## alpha-WP$_2$, +1.5% strain applied along the [010] axis
GGA-PBEsol results
theoretical band gap: 0.0 eV
experiment: unstrained WP2 (Cmc21): band gap = 0 eV (a metal, no gap)

## Pt2In3 in P-3m1
GGA-PBEsol results
resistivity times mean free path, ρλ (along c): 28.03 10⁻¹⁶ Ω m²